Crystal, Space group, System, Method, Remark, Result, lab value
PdGeTe, Pca2_1, -, r²SCAN, -, wavelength (dip in reflectance) 480 nm; reflectance (dip in reflectance) 55 %, -
K2BaFeO4, I-4, -, r²SCAN+U, -, calculated least direct gap 1.90 eV, -
K5AuAs2, R-3m, -, MACE-MPA-0+D3(BJ) (machine-learned potential), -, lowest optical phonon at the zone centre (negative if imaginary) 47.32 cm⁻¹, -
Ba122 (BaFe2As2), I4/mmm, "neutral missing As atom, in the arsenic-rich limit", r²SCAN, -, defect formation energy 3.58 eV, -
MnFe9CoPt, I4/mmm, "I4/mmm ordering, 100% unlike pairs", MACE-MPA-0 (machine-learned potential), -, energy of formation 0.01 eV per atom, -
SrTiH5, Pnma, -, r²SCAN, -, energy above hull 0.0 meV/atom; cohesive energy 3.14 eV/atom; density 3.13 g/cm³, -
Ag2Al2GeO6, C2/m, -, r²SCAN, -, electron mass (normal to the ab plane) 0.34 m_e; electron mass (along a) 0.76 m_e; electron mass (along b) 0.77 m_e, -
YbAu2Si2, I4/mmm, -, r²SCAN, -, colour CIELAB (L*) 72; colour CIELAB (a*) 0.00; colour CIELAB (b*) -5; colour CIELAB (C*) 5, -
trigonal GeO2(10-10)/bcc W(110), -, -, r²SCAN+rVV10, this method missed its lab check, static permittivity of the film along the normal 6.42, -
NaRhZrO4, Imma, "missing Na atom, in the growth environment that most promotes this defect", r²SCAN with HSE06 band edges, further charges may be stable, formation energy with Fermi level at valence band top (charge 0) 1.78 eV; formation energy with Fermi level at valence band top (charge -1) 2.25 eV, -
Ca3Au9In2, Immm, -, r²SCAN, -, nearest neighbours (Au–Au) 2.69 Å; nearest neighbours (Au–In) 2.81 Å; nearest neighbours (Ca–Au) 3.12 Å, -
C14H13BrN2O2S, P-1, -, r²SCAN+rVV10, -, field gradient Vzz (S) 4.52 ×10²¹ V/m²; field gradient's asymmetry (S) 0.36; quadrupole coupling size (S) 7.58 MHz; highest NQR line (S) 3.87 MHz; field gradient Vzz (Br) 73.1 ×10²¹ V/m²; field gradient's asymmetry (Br) 0.11, -
AgCd2AlTe4, I-42m, Cr on Al's site, r²SCAN+rVV10 with HSE06 band edges, -, zero phonon line (hole capture at charge -1) 1.05 eV; relaxation energy (hole capture at charge -1) 0.17 eV; mean phonon energy (hole capture at charge -1) 14 meV; lower bound on the Huang Rhys factor (hole capture at charge -1) 12.0; classical barrier to nonradiative capture (hole capture at charge -1) 1.15 eV; emission peak if radiative (hole capture at charge -1) 0.88 eV, -
Cs2Sb3O(PO4)3, P-1, -, r²SCAN, -, "electrons per atom (filled shells, P 3p) 1.1; band centre from the valence band top (filled shells, P 3p) -5.45 eV; electrons per atom (filled shells, O 2p) 5.0; band centre from the valence band top (filled shells, O 2p) -3.26 eV", -
TiMoSn4, I4/mcm, -, r²SCAN, -, elastic constant (C11) 187 GPa; elastic constant (C12) 54.0 GPa; elastic constant (C13) 62.6 GPa; elastic constant (C33) 219 GPa; elastic constant (C44) 56.0 GPa; elastic constant (C66) 74.5 GPa, -
Ca7Bi3N2, Cmmm, -, r²SCAN+rVV10, -, reflectance (450 nm) 35 %; reflectance (550 nm) 28 %; reflectance (633 nm) 24 %; reflectance (650 nm) 24 %, -
AuCuIn4, P4/mmm, +0.5% biaxial strain in the (110) plane, GGA-PBEsol, -, lowest optical phonon at the zone centre (negative if imaginary) 65.94 cm⁻¹, -
Sr3Zn3Ga, P-1, "(010) surface, 11.1 Å film", HSE, doubtful: it includes the strain energy of another functional's geometry, surface energy 0.37 J/m², -
Nb3Au gate electrode on SiO2, -, -, r²SCAN with HSE06 band edges, a learned potential made the glass; doubtful, hole barrier 4.98 eV, -
LiGaSe2, Pna21, -, r²SCAN, signs depend on the cell's orientation, Pockels coefficient (r33) -2.38 pm/V; Pockels coefficient (r23) 1.09 pm/V; Pockels coefficient (r51) 1.08 pm/V; Pockels coefficient (r42) 1.06 pm/V; Pockels coefficient (r13) 1.05 pm/V, -
amorphous Si51H49 at 1.760 g/cm³, -, -, r²SCAN+rVV10, a learned potential made the glass, Young's modulus 46.161 GPa; mean coordination 3.987; mean bond length 2.339 Å; formation energy 0.153 eV/atom; pressure 1.511 GPa, -
NiPtAl4, P4/mmm, -, r²SCAN+rVV10, -, density of states within about 0.4 eV of the Fermi level 0.397 states/eV per atom; energy of mixing from PtAl2 and NiAl2 in the Fm-3m structure 5.771 meV/atom, -
C28H32CdO9, C2, -, r²SCAN+D3(BJ), -, volume 9.1 Å³ per atom, "volume = 9.73 Å³/atom (295 K, diffraction)"
RbLaCu2P2, P-3m1, -, r²SCAN, -, nearest neighbours (Cu–P) 2.37 Å; nearest neighbours (La–P) 3.06 Å; nearest neighbours (Rb–Cu) 3.51 Å, -